Crystal, Symmetry, System, measured, Functional, Remark, Cell volume per atom [Å³/atom]
SrCa3Sb8, Cm, -, -, r²SCAN, -, 30.3
intermetallic SrAuZn2Ga, Imm2, -, -, HSE12+SOC, -, 21.2
Br1 Cl3 W1, C2/m, at 1 GPa, -, vdW-DF-C09, -, 22.2
Y4SnGe3, Cm, -, -, MACE-MPA-0 (machine-learned potential), -, 24.2
bismuth indium gallium sulfide BiIn2GaS6, P21/m, -, -, r²SCAN+rVV10, -, 23.3
zirconium gallium antimonide Zr10GaSb6, P-31m, -, -, r²SCAN, -, 21.8
As1 Eu1 K1 O4, P21/m, -, -, r²SCAN, -, 17.4
In2 O7 Si2, Fd-3m, -, "In2 O7 Si2 (C2/m): volume 11.89 Å³/atom (300 K, diffraction)", r²SCAN, -, 9.6
lead cobalt fluoride PbCo2F8, I-42m, -, -, r²SCAN+U, -, 13.1
C8H6CuN3, P21/c, -, -, r²SCAN+rVV10, -, 9.4
intermetallic AgZnIn2, R-3m, -, -, r²SCAN, -, 20.6
B1 F1 Mg2 O3, R-3c, -, B1 F1 Mg2 O3 (Pnma): volume 9.69 Å³/atom (diffraction), r²SCAN, -, 15.8
C1 O7 Ta2, C2/c, -, -, r²SCAN+rVV10, -, 11.1
B2 Ca1 S6 Y1, R-3, at 0.5 GPa, -, PBEsol, -, 22.0
strontium bismuth fluoride SrBiF5, C2/c, -, -, r²SCAN, -, 14.4
La1 Li1 S1 Te1, R-3m, +1.5% biaxial strain in the (10-10) plane, -, HSE12s, -, 28.1
barium gallium silicide Ba2Ga7Si, P-4m2, -, -, r²SCAN, -, 22.2
As1 Cd2 In1 Mg2 Se4, R3m, -, -, r²SCAN, -, 27.8
intermetallic LuHf2In5, Cmmm, -, -, HSE12+SOC, -, 22.6
InNbO4, F-43m, -, InNbO4 (P2/c): volume 11.96 Å³/atom (diffraction), PBEsol, -, 29.3
cobalt platinum nickel silicide CoPt2NiSi2, R3m, +0.75% biaxial strain in the (0001) plane, -, SevenNet-0 (machine-learned potential), doubtful: it relaxed to a cell whose proportions differ from the given one's by over 8%, 13.9
CdI2-type TiTe2, -, -, volume 26.76 Å³/atom (diffraction), r²SCAN, -, 28.8
Al3 Bi1 In1 P3, P3m1, -, -, HSE06, -, 24.3
intermetallic LuY2Cu, P4/mmm, -, -, PBEsol, -, 24.8